Calculated properties

At the r²SCAN level, the magnesium iridium phosphide Mg2Ir12P7 in P-6, #174 shows a calculated band gap of 0.00 eV.
At the HSE level, TaXe15N16H16O48F32 in Cm, #8 shows a calculated band gap of 2.65 eV.
According to HSE, Ac2Ta2O7Cl2 in C2/m, #12 has a calculated band gap of 4.43 eV.
According to HSE06+D3(BJ), Ga7AlTe8 in P3m1 (on the lattice of Ga7AlSe8) has a calculated band gap of 0.25 eV.
According to HISS, the (110) surface of barium gold antimonide Ba2AuSb in Fm-3m, #225 (film thickness 14.3 Å) has a calculated band gap of 0.92 eV.
According to DFT-LDA, the strontium iron zinc oxide Sr2FeZnO6 in Fm-3m, #225 has a calculated band gap of 0.00 eV.
According to HSE, the Ti-Co-Al compound Ti3Co3Al2 in R32, #155 has a calculated band gap of 0.00 eV.
According to HSE, Y2CuB4O10 in P2_1/c, #14 has a calculated band gap of 3.84 eV.
According to r2SCAN0, ScGaAl2N4 in P3m1 (+1% uniaxial strain along [0001], other dimensions held) has a calculated band gap of 5.00 eV.
At the r²SCAN level, the rhenium germanide Re4Ge7 in P-4c2, #116 shows a calculated band gap of 0.87 eV.
At the HSE level, the calcium magnesium titanium oxide CaMg3Ti4O12 in R3, #146 shows a calculated band gap of 5.23 eV.
At the r²SCAN level, YAg2Au8 in C2/m shows a calculated band gap of 0.00 eV.
According to r²SCAN, the lanthanum tantalum nitride LaTaN3 in C2/m, #12 has a calculated band gap of 1.95 eV.
As measured, Ru2TiSi (Fm-3m) has a band gap of 0.24 eV (polycrystal). At the HSE06+D3 level, Heusler Ru2TiSi shows a calculated band gap of 0.62 eV.
According to PBEsol+DMFT, the Al-Sc-Ru compound AlSc3Ru2 in P4/mmm, #123 has a calculated band gap of 0.00 eV.
According to HSE, the Sc-Rh-Pd-Sn compound Sc3RhPd2Sn3 in P-62m, #189 has a calculated band gap of 0.00 eV.
According to r2SCAN+rVV10, KInBrCl in P4mm has a calculated band gap of 1.70 eV.
According to evGW0@r2SCAN, the rubidium tantalum fluoride RbTaF6 in Fm-3m, #225 (under uniaxial strain of +3% in the [111] direction) has a calculated band gap of 11.97 eV.
According to HSE, a (001) film of LaRhAl2 (about 11 Å thick (on the ordered crystal's own axes), with In for the outermost Al) has a calculated band gap of 0.00 eV.
At the HSE level, Hg2P2Se6 in C2/c, #15 shows a calculated band gap of 1.90 eV.
At the HSE level, Rb2PtAuO4 in Amm2 shows a calculated band gap of 1.70 eV.
According to HSE, the barium lutetium fluoride BaLuF5 in C2/c, #15 has a calculated band gap of 9.50 eV.
According to DFT-LDA, SrAg2GeSi in I4mm, #107 has a calculated band gap of 0.00 eV.
In experiments on bulk TiO2 (phase not stated), the band gap is 3.2 eV (pure). According to HSE, the (100) ramsdellite TiO2 surface in Pnma, #62 (film thickness 18.8 Å) has a calculated band gap of 4.23 eV.
At the HSE12 level, PdSBr in C2/m, #12 ((001) biaxial strain, ε = -1.5%) shows a calculated band gap of 1.72 eV.
According to r2SCAN+U, bustamite-type CaFeSi2O6 has a calculated band gap of 3.06 eV.
At the HSE level, the (100) surface of LaNb2Al4 in I4/mmm (7.0 Å film) shows a calculated band gap of 0.00 eV.
At the r2SCAN+rVV10 level, the cesium yttrium manganese telluride CsYMnTe3 in Cmcm, #63 shows a calculated band gap of 1.75 eV.
When CeSb (Fm-3m) is measured, the band gap is 0 eV (a metal, no gap). According to r2SCAN+rVV10, the cerium antimonide CeSb in P4/mmm, #123 has a calculated band gap of 0.00 eV.
At the HSE level, the yttrium selenide Y6Se5 in C2/m, #12 shows a calculated band gap of 0.00 eV.
At the HSE level, the radium indium oxide Ra3In2O6 in I4/mmm, #139 shows a calculated band gap of 1.85 eV.
According to HSE12, the (100) surface of indium bismuth selenide In3BiSe in P2_1/m, #11 (film thickness 6.5 Å) has a calculated band gap of 0.00 eV.